Calculated properties

C16H14ClNO4 (space group P-1)
functional: r²SCAN+rVV10
energy above hull: 256 meV/atom
cohesive energy: 5.06 eV/atom
density: 1.53 g/cm³

Cl6 Cu1 Np1 (space group C2/m)
functional: r²SCAN+rVV10
hole mass (along [101]): 4.7 m_e
hole mass (along b): 19 m_e
hole mass (along [10−1]): 23 m_e

Cu2 S3 Si1 (space group Cmc21)
functional: DFT (r2SCAN)
lattice thermal conductivity along a at 300 K by the Boltzmann equation in r2SCAN: 5.81 W/(m K)
lattice thermal conductivity along b at 300 K by the Boltzmann equation in r2SCAN: 5.82 W/(m K)
lattice thermal conductivity along c at 300 K by the Boltzmann equation in r2SCAN: 6.30 W/(m K)
free path beyond which half of the heat is carried at 300 K by the Boltzmann equation in r2SCAN: 209.1 nm
mean lattice thermal conductivity with one isotope of each element at 300 K by the Boltzmann equation in r2SCAN: 6.01 W/(m K)
share of the heat-carrying phonons' scattering that is by four-phonon collisions at 300 K by the Boltzmann equation in r2SCAN: 14.6 %
experiment: thermal conductivity = 2.3 W/(m K) (high-temperature allotrope, polycrystal, 298 K), thermal conductivity = 2.3 W/(m K) (high-temperature form, 300 K)

Cd1 O1 (space group Fm-3m)
functional: revPBE
TO phonon at Γ: 213 cm⁻¹
experiment: zone-centre TO phonon = 270 cm⁻¹ (cubic)

Si8 Ti3 W1 (space group C222), neutral missing silicon atom (v(Si)) (next to 9 Si, 4 Ti and 1 W), supercell size: 24 atoms, reference: pure elements
functional: DFT-PBEsol
formation energy: 2.36 eV

Ag3 Sc1 (space group Pmmn), (001)-oriented surface
functional: DFT (r2SCAN)
work function: 4.04 eV

KAgSe (space group P4/nmm)
functional: HSE06 with spin–orbit coupling
undoped Seebeck coefficient (a, 900 K): -368 μV/K
undoped Seebeck coefficient (c, 900 K): -829 μV/K

Bi2 O6 Te1 (space group P21/c), carbon incorporated on the oxygen sublattice (C(O)), position 4e, fractional coordinates 0.31, 0.15, 0.01, with the crystal's decomposition phases as atomic reservoirs
functional: r²SCAN with HSE06 band edges
formation energy with Fermi level at valence band top (charge +1): 6.58 eV
formation energy with Fermi level at valence band top (charge 0): 10.44 eV
formation energy with Fermi level at valence band top (charge -1): 13.31 eV
formation energy with Fermi level at valence band top (charge -2): 15.83 eV

Hf5 S8 Zr1 (space group Cm)
functional: revTPSS
formation energy: -1.58 eV/atom

HfSe2 monolayer on a Pd(110) electrode
functional: r²SCAN+rVV10
unrelaxed work of separation: 1.397 J/m²
spacing: 2.089 Å
work function of the contact: 4.849 eV
change of vacuum level on adding the sheet: 0.207 eV

NiAu2GaO4 (space group P-3m1)
functional: r²SCAN+U
electrons per atom (filled shells, Ni 3d): 8.1
band centre from the Fermi level (filled shells, Ni 3d): -3.23 eV
electrons per atom (filled shells, Au 5d): 9.4
band centre from the Fermi level (filled shells, Au 5d): -3.81 eV
electrons per atom (filled shells, Ga 4s): 0.5
band centre from the Fermi level (filled shells, Ga 4s): -7.85 eV

YGe3(010) (Cmcm)/BiI3(01-12) (R-3)
functional: r²SCAN+rVV10
shortest distance across: 3.08 Å

amorphous Si81H19 at 2.246 g/cm³
functional: r²SCAN+rVV10
remark: a learned potential made the glass; this method failed its lab check; its conductivities tend to be low
Allen-Feldman thermal conductivity (100 K): 0.376 W/(m K)
Allen-Feldman thermal conductivity (150 K): 0.486 W/(m K)
Allen-Feldman thermal conductivity (200 K): 0.551 W/(m K)
Allen-Feldman thermal conductivity (250 K): 0.591 W/(m K)
Allen-Feldman thermal conductivity (400 K): 0.646 W/(m K)
Allen-Feldman thermal conductivity (500 K): 0.661 W/(m K)

Ba1 K2 O8 Pb3 (space group R3m)
functional: r²SCAN with spin–orbit coupling
valence spin splitting: 5 meV
conduction spin splitting: 0.00 meV

Y4GeO8 (space group Pnma), Ge on Y's site, site 8d at 0.1 0.01 0.53, in the growth that favours it most
functional: r²SCAN with HSE06 band edges
formation energy with Fermi level at valence band top (charge +1): -1.23 eV
formation energy with Fermi level at valence band top (charge 0): 1.96 eV
formation energy with Fermi level at valence band top (charge -1): 4.79 eV

Hf4 In1 N4 (space group I4/m)
functional: PET-OMat-S (machine-learned potential)
volume: 14.3 Å³/atom

O7 Os1 Tb3 (space group Cmcm)
functional: DFT (r2SCAN)
remark: has imaginary modes; without LO-TO splitting
highest zone-center phonon frequency: 862 cm-1

Ni2 Si2 U1 (space group I4/mmm)
functional: DFT (r2SCAN)
interband ε2 (0.5 eV): 25
interband ε2 (0.75 eV): 40
interband ε2 (1 eV): 45
interband ε2 (1.25 eV): 37
interband ε2 (1.5 eV): 22
interband ε2 (2 eV): 15

Zr50Nb29Ta21 glass
functional: DFT (r2SCAN)
remark: a learned potential made the glass; some cells are partly ordered
density: 8.82 g/cm³

fluorite ThO2, (111)-oriented surface, terminated by O over Th, from the bulk band edges
functional: hybrid DFT (HSE06)
surface ionization energy: 6.97 eV

beta-CdUO4
functional: r²SCAN with spin–orbit coupling
remark: The holes are so heavy that they may hop rather than move in bands, which the calculation assumes
undoped Seebeck coefficient (a, 900 K): 914 μV/K
undoped Seebeck coefficient (b, 900 K): 985 μV/K
undoped Seebeck coefficient (c, 900 K): 357 μV/K

lacunar spinel AlMo4S8 (space group F-43m)
functional: DFT (r2SCAN)
volume: 18.0 Å³/atom
experiment: volume = 17.65 Å³/atom (diffraction)

Fe13 Zn3 (space group Pm-3m)
functional: DFT (r2SCAN)
volume: 11.9 Å³/atom

Ni3 Zr5 (space group P4/mmm)
functional: vdW-DF3-opt2
density of states within about 0.2 eV of the Fermi level: 1.072 states/eV per atom